DFT results

LuNiO3 perovskite (P2_1/c, No. 14) by r²SCAN+U → largest site-resolved magnetic moment 1.49 Bohr magnetons, μ_0M_s 0.23 T, energy change from FM to the most stable non-FM ordering 26 meV per magnetic atom [lab value: ordered moment = 0.7 μB (monoclinic P21/n, for Ni, smaller-moment Ni site, charge-ordered)]
Cu1 Mn1 S2 (I-42d, No. 122) by DFT (r2SCAN) → largest site-resolved magnetic moment 3.89 Bohr magnetons, μ_0M_s 0.62 T, abs((N_↑ − N_↓)/(N_↑ + N_↓)) at EF 100 %, energy change from FM to the most stable non-FM ordering 74 meV per magnetic atom
B1 Fe1 O5 Sr2 (Pnma, No. 62) by DFT (r2SCAN) → largest site-resolved magnetic moment 3.78 Bohr magnetons, μ_0M_s 0.00 T, energy change from FM to the most stable non-FM ordering -207 meV per magnetic atom
Br5 Hf1 I2 Mo1 (P2/c, No. 13) by r²SCAN+U+rVV10 → largest site-resolved magnetic moment 2.29 Bohr magnetons, μ_0M_s 0.00 T, energy change from FM to the most stable non-FM ordering -122 meV per magnetic atom
Li2MnF6 (P42/mnm) by r²SCAN+U (remark: the magnetic order is undecided) → largest site-resolved magnetic moment 2.50 Bohr magnetons, μ_0M_s 0.38 T, energy change from FM to the most stable non-FM ordering 0.0 meV per magnetic atom
Ba2 Cr1 O6 W1 (I4/mmm, No. 139) by r²SCAN+U → largest site-resolved magnetic moment 3.04 Bohr magnetons, μ_0M_s 0.00 T, energy change from FM to the most stable non-FM ordering -21.5 meV per magnetic atom
Ba3 Fe1 O7 Ru1 (I4mm, No. 107) by DFT (r2SCAN) → largest site-resolved magnetic moment 3.68 Bohr magnetons, μ_0M_s 0.00 T, abs((N_↑ − N_↓)/(N_↑ + N_↓)) at EF 0.0 %, energy change from FM to the most stable non-FM ordering -11 meV per magnetic atom
MnO2 (Pnma) by r²SCAN+U → largest site-resolved magnetic moment 2.60 Bohr magnetons, μ_0M_s 0.00 T, energy change from FM to the most stable non-FM ordering -29 meV per magnetic atom [lab value: MnO2 (P42/mnm): ordered moment = 2.34 μB (for Mn)]
HfCo3 (Fm-3m) by DFT (r2SCAN) → largest site-resolved magnetic moment 2.03 Bohr magnetons, μ_0M_s 0.93 T, abs((N_↑ − N_↓)/(N_↑ + N_↓)) at EF 56 %, energy change from FM to the most stable non-FM ordering 49 meV per magnetic atom [lab value: HfCo3 (C15, Fd-3m): saturation moment per atom = 0.09 μB]
CrPS (P213) by DFT (PBE) → largest site-resolved magnetic moment 2.67 Bohr magnetons, μ_0M_s 0.72 T, energy change from FM to the most stable non-FM ordering 79 meV per magnetic atom
Cr1 I6 V2 (C2/m, No. 12) by r²SCAN+rVV10 (remark: the magnetic order is undecided) → largest site-resolved magnetic moment 3.69 Bohr magnetons, μ_0M_s 0.00 T, energy change from FM to the most stable non-FM ordering -1 meV per magnetic atom
K1 O1 (I4/mmm, No. 139) by r²SCAN+U → largest site-resolved magnetic moment 0.93 Bohr magnetons, μ_0M_s 0.28 T, energy change from FM to the most stable non-FM ordering 2.3 meV per magnetic atom
Ca2 Fe3 O12 Sb2 (C2/m, No. 12) by r²SCAN+U → largest site-resolved magnetic moment 3.95 Bohr magnetons, μ_0M_s 0.00 T, energy change from FM to the most stable non-FM ordering -5 meV per magnetic atom
Ge1 Ti1 Y1 (I4/mmm, No. 139) by DFT (r2SCAN) → largest site-resolved magnetic moment 0.99 Bohr magnetons, μ_0M_s 0.34 T, abs((N_↑ − N_↓)/(N_↑ + N_↓)) at EF 42 %, energy change from FM to the most stable non-FM ordering 88 meV per magnetic atom
As1 Mn2 Ti1 (Cmcm, No. 63) by DFT (r2SCAN) → largest site-resolved magnetic moment 2.98 Bohr magnetons, μ_0M_s 0.00 T, abs((N_↑ − N_↓)/(N_↑ + N_↓)) at EF 0.0 %
VMn2H2 (P-3m1) by DFT (PBEsol) → largest site-resolved magnetic moment 1.31 Bohr magnetons, μ_0M_s 0.00 T, abs((N_↑ − N_↓)/(N_↑ + N_↓)) at EF 0.0 %, energy change from FM to the most stable non-FM ordering -55 meV per magnetic atom
Cr2 Mn1 S4 (P6_3mc, No. 186) by hybrid DFT (HSE06) → largest site-resolved magnetic moment 4.28 Bohr magnetons, μ_0M_s 0.55 T, energy change from FM to the most stable non-FM ordering -44 meV per magnetic atom [lab value: Cr2 Mn1 S4 (Fd-3m): ordered moment = 4.7 μB (powder, for Mn, 4.2 K, neutron diffraction); Cr2 Mn1 S4 (spinel, Fd-3m): saturation moment per atom = 0.181 μB (4.2 K, at 10 kOe)]
Ir1 Ti2 V1 (Fm-3m, No. 225) by DFT (PBE) → largest site-resolved magnetic moment 1.40 Bohr magnetons, μ_0M_s 0.33 T, abs((N_↑ − N_↓)/(N_↑ + N_↓)) at EF 62 %, energy change from FM to the most stable non-FM ordering 23 meV per magnetic atom
Cu1 Mn2 Rh1 (I4/mmm, No. 139) by DFT (r2SCAN) → largest site-resolved magnetic moment 3.85 Bohr magnetons, μ_0M_s 0.00 T, abs((N_↑ − N_↓)/(N_↑ + N_↓)) at EF 0.0 %, energy change from FM to the most stable non-FM ordering -186 meV per magnetic atom
Eu2 I1 P1 (R-3m, No. 166) by r²SCAN+rVV10 (remark: the magnetic order is undecided) → largest site-resolved magnetic moment 6.80 Bohr magnetons, μ_0M_s 1.32 T, abs((N_↑ − N_↓)/(N_↑ + N_↓)) at EF 99 %, energy change from FM to the most stable non-FM ordering 3 meV per magnetic atom
I1 Na2 Ni2 O4 (Cm, No. 8) by DFT (r2SCAN) (remark: the magnetic order is undecided) → largest site-resolved magnetic moment 0.80 Bohr magnetons, μ_0M_s 0.00 T, energy change from FM to the most stable non-FM ordering 0.0 meV per magnetic atom
Cl1 Pt1 Te1 (P2_1/c, No. 14) by r²SCAN+D4 → largest site-resolved magnetic moment 0.51 Bohr magnetons, μ_0M_s 0.00 T, energy change from FM to the most stable non-FM ordering -5 meV per magnetic atom
Tl2Ba2CuO6 (I4/mmm) by DFT (r2SCAN) → largest site-resolved magnetic moment 0.46 Bohr magnetons, μ_0M_s 0.00 T, abs((N_↑ − N_↓)/(N_↑ + N_↓)) at EF 0.0 %, energy change from FM to the most stable non-FM ordering -36.6 meV per magnetic atom
Co2 Cs3 S5 (C2/m, No. 12) by DFT (r2SCAN) → largest site-resolved magnetic moment 2.42 Bohr magnetons, μ_0M_s 0.00 T, energy change from FM to the most stable non-FM ordering -53 meV per magnetic atom